| formula | symmetry | case | expt. | theory | remark | highest phonon wavenumber at q = 0 (without LO–TO splitting) [cm-1] |
|---|---|---|---|---|---|---|
| Rb2Co3S4 | Ibam, No. 72 | - | - | DFT (r2SCAN) | without LO-TO splitting | 341 |
| FrLiHgS2 | I-4m2, No. 119 | shear strain of +0.75% between the [110] and [001] directions | - | DFT (r2SCAN) | without LO-TO splitting | 294 |
| KRbAl2Se4 | Pm, No. 6 | - | - | PET-OMAD-S (machine-learned potential) | without LO-TO splitting | 443 |
| hexagonal tungsten carbide | - | under uniaxial strain of +2.4% in the [0001] direction, other dimensions fixed | - | rev-vdW-DF2 | without LO-TO splitting | 584 |
| SrLiBi | I41md, No. 109 | - | - | PET-OMat-S (machine-learned potential) | without LO-TO splitting | 366 |
| SrW2O6 | C2/m, No. 12 | - | - | hybrid DFT (HSE06) | without LO-TO splitting | 797 |
| YBi2IrO8 | Cmmm, No. 65 | - | - | DFT (r2SCAN) | has imaginary modes; without LO-TO splitting | 611 |
| 1T-vanadium disulfide | P-3m1, No. 164 | shear strain of +2.25% between the [11-20] and [0001] directions | unstrained VS2 (P-3m1): highest zone-centre phonon = 390 cm⁻¹ (powder, 5 K, far-infrared absorption in a CsI pellet) | r2SCAN+D3(BJ) | without LO-TO splitting | 397 |
| K4TeSe | P4/mmm, No. 123 | using the Rb4TeSe cell parameters | - | HISS+SOC | without LO-TO splitting | 131 |
| GeS2 (germanium disulfide) | P41212, No. 92 | - | - | hybrid DFT (HSE06) | without LO-TO splitting | 444 |
| WMoSe4 | R3m, No. 160 | - | - | rVV10 | without LO-TO splitting | 330 |
| Ca3SbBrCl2 | P4/mmm, No. 123 | - | - | DFT-PBEsol | without LO-TO splitting | 266 |
| Cd2Si2AsP3 | C2, No. 5 | - | - | DFT (r2SCAN) | without LO-TO splitting | 475 |
| MgSc2Zn | Fm-3m, No. 225 | - | - | SevenNet-l3i5 (machine-learned potential) | without LO-TO splitting | 225 |
| RbCl2 | I4/mmm, No. 139 | - | - | MACE-MPA-0 (machine-learned potential) | without LO-TO splitting | 338 |
| chalcopyrite BeGeAs2 | - | - | - | DFT (r2SCAN) | without LO-TO splitting | 542 |
| MoW2N6 | C222 | - | - | DFT (r2SCAN) | without LO-TO splitting | 1189 |
| C16H20CoO10 | P-1 | - | - | r2SCAN+rVV10 | without LO-TO splitting | 3568 |
| FeGeO3 (iron metagermanate) | Pmma, No. 51 | - | - | rVV10 | without LO-TO splitting | 689 |
| CaH2CdO2Cl2 | P3m1, No. 156 | - | - | MACE-MPA-0+D3(BJ) (machine-learned potential) | without LO-TO splitting | 3629 |
| β-divanadium nitride | P-31m, No. 162 | - | - | DFT (r2SCAN) | without LO-TO splitting | 672 |
| In5AlAs2Sb4 | P3m1, No. 156 | - | - | DFT-PBEsol | without LO-TO splitting | 334 |
| CuFeO(PO4) | Pnma, No. 62 | - | - | r2SCAN+U | without LO-TO splitting | 1127 |
| MnP2O8 | C2/c, No. 15 | - | - | r2SCAN+U | without LO-TO splitting | 1134 |
| ScCuIn | F-43m, No. 216 | - | - | optB88-vdW | without LO-TO splitting | 204 |
| Ba2CaF8 | C2/m, No. 12 | - | - | DFT (r2SCAN) | has imaginary modes; without LO-TO splitting | 384 |
| BaGd2ZnO5 | Pnma, No. 62 | - | - | DFT (r2SCAN) | without LO-TO splitting | 589 |
| Na3SmBr6 | R-3 | - | - | r2SCAN+rVV10 | without LO-TO splitting | 181 |
| Ta3NbW4 | Cmmm, No. 65 | - | - | DFT-PBEsol | without LO-TO splitting | 240 |
| ZrWS2Te2 | P3m1, No. 156 | using the TiWS2Te2 cell parameters | - | rVV10 | without LO-TO splitting | 372 |
| Nb3VSn2 | Amm2, No. 38 | - | - | DFT (r2SCAN) | without LO-TO splitting | 230 |
| PbZrO3 (PZO) | P21/c, No. 14 | - | - | DFT (r2SCAN) | without LO-TO splitting | 703 |